DFT results

Ca₂Pd₃PtAs₄ (space group P4̄m2) was studied in DFT-r2SCAN, where its electronic density of states N(EF) with SO coupling equals 0.41 per eV per atom. Within r2SCAN+U+rVV10, LiWBr6 (space group C2/m) is found to have a mh at 6° to the (100) plane normal of 2.2 m₀, a b-axis hole effective mass of 3.3 m₀ and a m* of holes at 6° from the c-axis of 7.5 m₀. Cd4SiSe6 (space group Cc) was studied in r2SCAN+rVV10, where its electron effective mass m* equals 0.16 m₀. Within DFT-r2SCAN, SrAlO₂F (space group Pna2₁) is found to have a V/N of 14 Å³ per atom. Within PET-OMAD-S (machine-learned potential), orthorhombic NiGe (+2% uniaxial strain parallel to [001]) is found to have a V/N of 13 Å³ per atom. Measurements on unstrained NiGe (Pnma) find a volume of 13.40 Å³/atom (diffraction). amorphous Sn73Ga17In10 oxide was studied in r2SCAN+rVV10 (remark: a learned potential made the glass), where its electronic contribution to the dielectric constant equals 4.18 and its ε_static equals 14.1. Within DFT-r2SCAN, Li₂SnN₂ (space group P3̄m1) is found to have a formation energy from the elements of -0.4 eV per atom. Within DFT-r2SCAN, CdBeSe2 (space group Pmc21) is found to have a computed Eg of the non-polar reference phase of 1.71 eV. Within r2SCAN+rVV10, amorphous Te-Ge-Se (19 at.% Ge and 18 at.% Se, balance Te) (remark: a learned potential made the glass) is found to have a mass density of 5.189 g/cm3, a Young's modulus of elasticity of 17.410 GPa, a mean coordination of 2.473, an average bond length of 2.632 angstrom and a formation energy per atom (E_form) of 0.016 eV per atom. SrAg2SnSeS3 (space group P1) was studied in r2SCAN+rVV10, where its RMS atomic displacement (Sn, a axis, 298 K) equals 0.112 angstrom, its Sn rms displacement from equilibrium along b, ⟨u_b²⟩^(1/2), at 298 K equals 0.111 angstrom, its root-mean-square displacement of tin along the c axis at 298 K equals 0.110 angstrom, its RMS atomic displacement (Se, a axis, 298 K) equals 0.136 angstrom, its Se rms displacement from equilibrium along b, ⟨u_b²⟩^(1/2), at 298 K equals 0.120 angstrom and its root-mean-square displacement of selenium along the c axis at 298 K equals 0.129 angstrom. Within r2SCAN+D3, CsCl-type CsAu is found to have a formation energy from the elements of -0.3 eV per atom. A sulfur–fluorine defect pair (S(Ge)–Fᵢ) in diamond-cubic Ge was studied in DFT-HSE06, where its binding energy of the complex (positive = bound) for S(Ge)²⁺ + Fᵢ⁻ -> (S(Ge)-Fᵢ)⁺ equals 1.18 eV and its binding energy of the complex (positive = bound) for S(Ge)⁰ + Fᵢ⁻ -> (S(Ge)-Fᵢ)⁻ equals 0.45 eV. InRhBr₆ (space group C2) was studied in r2SCAN+rVV10, where its hull distance equals 0.0 meV atom⁻¹, its atomisation energy per atom equals 2.96 eV per atom and its ρ equals 5.09 g/cm3. Within DFT-r2SCAN, Zr₂PtGa₂ (space group C2/m) is found to have a CIE L* of 76, an a* of 0.00, a CIELAB yellow-blue coordinate b* of 5 and a C*ab of 5. Within DFT-PBEsol, Ta₂Nb₂Pt (space group Cm) is found to have a polycrystalline longitudinal sound velocity of 4.686 km s⁻¹, a transverse sound velocity vt of the polycrystalline aggregate of 2.301 km s⁻¹ and a Debye temperature from elastic constants of 299.8 K. A gallium antisite on the copper site (Ga(Cu)) in AgCuGa₂Se₄ (space group I4̄) was studied in DD-RSH-CAM (remark: further charges may be stable), where its trap level Et − Ev (0/2+) equals 1.49 eV and its trap depth Ec − Et (0/2+) equals 0.33 eV. ScLiIn₂ (space group P4/mmm) was studied in DFT-PBEsol, where its V/N equals 20 Å³ per atom. Pt₂MnGe (space group Cmcm) was studied in DFT-r2SCAN, where its modulus of the Mn atomic spin moment with SO coupling equals 4.14 μ_B and its net spin moment with SOC equals 4.28 μB per formula unit. CaY₂ZrO₆ (space group R3) was studied in DFT-r2SCAN, where its B/G ratio equals 2.17, its longitudinal elastic wave velocity (vl) equals 6.89 km s⁻¹, its vt equals 3.68 km s⁻¹, its average sound speed v_avg equals 4.11 km s⁻¹, its θD equals 508 K and its minimum lattice thermal conductivity κ_min equals 1.4 W/(m K). FeNi₃ (space group P4/mmm) was studied in DFT-r2SCAN, where its imaginary part of the dielectric constant due to interband transitions at 3 eV equals 12 and its imaginary part of the dielectric constant due to interband transitions at 5 eV equals 4.8. Within DFT-r2SCAN, BaAl₄ (space group I4/mmm) is found to have a minimum Al–Al interatomic distance of 2.70 angstrom and a NN Ba–Al separation of 3.50 angstrom. Within DD-RSH-CAM, interstitial H in BiTeI (space group P21/m) is found to have a trap level Et − Ev (-/+) of 1.30 eV and a trap depth Ec − Et (-/+) of 0.51 eV. Within DFT-r2SCAN, Cs(O2)4 (space group C2/m) is found to have a PDOS(EF) of oxygen 2p orbitals per eV per atom of O of 0.50. Na₃NpS₄ (space group P2/c) was studied in DFT-HSE06, where its computed minimum direct band gap equals 1.21 eV.